First-principles data

With r2SCAN meta-GGA, we obtain for Hf3Pt4Sb4 in I-42m a computed band gap of 1.08 eV.

With DD-RSH-CAM with spin-orbit coupling, we obtain for Be15SnSe8S8 in Fmm2, no. 42 a computed band gap of 1.58 eV.

Calculations on Cu7In in Fm-3m, no. 225 with HSE06 hybrid DFT yield a computed band gap of 0.00 eV.

Calculations on Ba5Ga2As in I4/mcm, no. 140 with r2SCAN meta-GGA yield a computed band gap of 0.00 eV.

With HISS, we obtain for HfZrTiS6 in P3m1, no. 156 (+1.5% uniaxial strain along [11-20]) (remark: doubtful: the cells may differ in a second way, such as a distortion that only some of them made, so their differences needn't come from the stated change) a computed band gap of 1.56 eV.

With HSE06 hybrid DFT, we obtain for Sc(BH4)3 in Fm-3c, no. 226 a computed band gap of 4.93 eV.

Calculations on Rb3TlNp2S6 in C2/m with r²SCAN+rVV10 yield a computed band gap of 0.76 eV.

With HSE06+D3, we obtain for CCl3F3Si in C2/m, no. 12 (at 2 GPa) a computed band gap of 7.78 eV.

With LC-ωPBE, we obtain for RbGdSeS in P2/m, no. 10 a computed band gap of 7.23 eV.

Calculations on AgAuIn4 in P4/mmm, no. 123 with DFT (PBEsol) yield a computed band gap of 0.00 eV.

With r2SCAN meta-GGA, we obtain for Ti2GeSi3 in Pmma a computed band gap of 0.00 eV.

With an optimally tuned hybrid with spin-orbit coupling, we obtain for elpasolite Cs2NaBiCl6 (on the r2SCAN+rVV10 structure) a computed band gap of 5.19 eV. Experiment gives it an optical gap of 3.1 eV (powder, diffuse reflectance).